KDy2Cl7 (potassium dysprosium chloride) in P21/c by r²SCAN+rVV10 (remark: 4f levels left out) -> gap slope with pressure -55.7 meV/GPa, theoretical gap slope with log volume 0.91 eV, theoretical least direct gap slope with log volume 0.91 eV, hydrostatic bulk modulus 16.4 GPa
MnGeO4 in Cmmm by r²SCAN+U -> gap slope with pressure 31.1 meV/GPa, theoretical gap slope with log volume -7.72 eV, theoretical least direct gap slope with log volume -7.72 eV, log moment slope with log volume 0.45, hydrostatic bulk modulus 248 GPa
BaAg2SiSe2S2 in C2 by r²SCAN+rVV10 -> gap slope with pressure -38.2 meV/GPa, theoretical gap slope with log volume 1.59 eV, theoretical least direct gap slope with log volume 1.98 eV, hydrostatic bulk modulus 41.7 GPa
AuAsSe4 in P-1 by r²SCAN+rVV10 -> gap slope with pressure -159 meV/GPa, theoretical gap slope with log volume 1.98 eV, theoretical least direct gap slope with log volume 3.51 eV, hydrostatic bulk modulus 12.4 GPa
Ba6SbP3 in P21/m by r²SCAN+rVV10 -> gap slope with pressure -71.3 meV/GPa, theoretical gap slope with log volume 2.14 eV, theoretical least direct gap slope with log volume 2.14 eV, hydrostatic bulk modulus 30.0 GPa
Ba2Co(SeO3)2Cl2 in Pnnm by r²SCAN+U -> gap slope with pressure -12.3 meV/GPa, theoretical gap slope with log volume 0.65 eV, theoretical least direct gap slope with log volume 0.39 eV, log moment slope with log volume -0.01, hydrostatic bulk modulus 53.3 GPa
PaS3 (protactinium sulfide) in P21/m by r²SCAN+rVV10 -> gap slope with pressure -24.3 meV/GPa, theoretical gap slope with log volume 0.74 eV, theoretical least direct gap slope with log volume 0.85 eV, hydrostatic bulk modulus 30.5 GPa
CuV2Te2O10 in P-1 by r2SCAN meta-GGA -> gap slope with pressure -29.2 meV/GPa, theoretical gap slope with log volume 1.71 eV, theoretical least direct gap slope with log volume 1.62 eV, log moment slope with log volume 0.20, hydrostatic bulk modulus 58.4 GPa
C11H13FN2O5 in P-1 by r²SCAN+rVV10 -> gap slope with pressure -119 meV/GPa, theoretical gap slope with log volume 1.77 eV, theoretical least direct gap slope with log volume 1.80 eV, hydrostatic bulk modulus 14.9 GPa
corundum-type In2S3 by r2SCAN meta-GGA -> gap slope with pressure 93.0 meV/GPa, theoretical gap slope with log volume -7.69 eV, theoretical least direct gap slope with log volume -8.24 eV, hydrostatic bulk modulus 82.7 GPa [lab value: In2S3 (I41/amd): bulk modulus 57 GPa (powder, 300 K, synchrotron X-ray diffraction in a diamond anvil cell); In2S3 (spinel, Fd-3m): pressure slope of the gap 76 meV/GPa (298 K, indirect gap, optical absorption)]
Ga7S10 (gallium sulfide) in R32 by r2SCAN meta-GGA -> gap slope with pressure 95.7 meV/GPa, theoretical gap slope with log volume -2.55 eV, theoretical least direct gap slope with log volume -2.53 eV, hydrostatic bulk modulus 26.6 GPa
ZnFeTi(PO4)3 in R3c by r²SCAN+U -> gap slope with pressure 27.4 meV/GPa, theoretical gap slope with log volume -3.98 eV, theoretical least direct gap slope with log volume -3.98 eV, log moment slope with log volume 0.02, hydrostatic bulk modulus 145 GPa
PbO (lead oxide) in Cmcm by r²SCAN+rVV10 -> gap slope with pressure -207 meV/GPa, theoretical gap slope with log volume 5.55 eV, theoretical least direct gap slope with log volume 6.06 eV, hydrostatic bulk modulus 26.8 GPa [lab value: PbO (massicot, Pbcm): bulk modulus 22.7 GPa (single crystal, isothermal, single-crystal XRD compression)]
Ag2SO3 in P21/c by r2SCAN meta-GGA -> gap slope with pressure -22.0 meV/GPa, theoretical gap slope with log volume 1.15 eV, theoretical least direct gap slope with log volume 1.19 eV, hydrostatic bulk modulus 52.4 GPa
Rb3GeS3 in C2/m by r²SCAN+rVV10 -> gap slope with pressure 59.8 meV/GPa, theoretical gap slope with log volume -1.35 eV, theoretical least direct gap slope with log volume -1.64 eV, hydrostatic bulk modulus 22.6 GPa
Ba8Bi4OF2 in I4/mmm by r²SCAN+rVV10 -> gap slope with pressure -45.7 meV/GPa, theoretical gap slope with log volume 1.72 eV, theoretical least direct gap slope with log volume 1.72 eV, hydrostatic bulk modulus 37.6 GPa
GaBr2 in Pnna by r²SCAN+rVV10 -> gap slope with pressure -325 meV/GPa, theoretical gap slope with log volume 4.53 eV, theoretical least direct gap slope with log volume 4.68 eV, hydrostatic bulk modulus 13.9 GPa
C16H36Ag2N8O8 in P-1 by r²SCAN+rVV10 -> gap slope with pressure 121 meV/GPa, theoretical gap slope with log volume -1.91 eV, theoretical least direct gap slope with log volume -1.93 eV, hydrostatic bulk modulus 15.8 GPa
C9H7NO4Zn in C2/c by r²SCAN+rVV10 -> gap slope with pressure -44.8 meV/GPa, theoretical gap slope with log volume 1.35 eV, theoretical least direct gap slope with log volume 1.30 eV, hydrostatic bulk modulus 30.3 GPa
C5H6N10O in P-1 by r²SCAN+rVV10 -> gap slope with pressure -61.8 meV/GPa, theoretical gap slope with log volume 1.22 eV, theoretical least direct gap slope with log volume 1.20 eV, hydrostatic bulk modulus 19.7 GPa
C10H5Cl4NS2 in P21 by r²SCAN+rVV10 -> gap slope with pressure -91.7 meV/GPa, theoretical gap slope with log volume 0.97 eV, theoretical least direct gap slope with log volume 0.63 eV, hydrostatic bulk modulus 10.6 GPa
MgFeF5 (magnesium iron fluoride) in P21/c by r²SCAN+U -> gap slope with pressure -12.8 meV/GPa, theoretical gap slope with log volume 0.78 eV, theoretical least direct gap slope with log volume 0.56 eV, log moment slope with log volume 0.00, hydrostatic bulk modulus 61.3 GPa
orthorhombic Sr2SiO4 by r2SCAN meta-GGA -> gap slope with pressure 80.1 meV/GPa, theoretical gap slope with log volume -6.95 eV, theoretical least direct gap slope with log volume -6.95 eV, hydrostatic bulk modulus 86.7 GPa
C8H10ClN3O in P-1 by r²SCAN+rVV10 -> gap slope with pressure -63.3 meV/GPa, theoretical gap slope with log volume 0.85 eV, theoretical least direct gap slope with log volume 0.97 eV, hydrostatic bulk modulus 13.4 GPa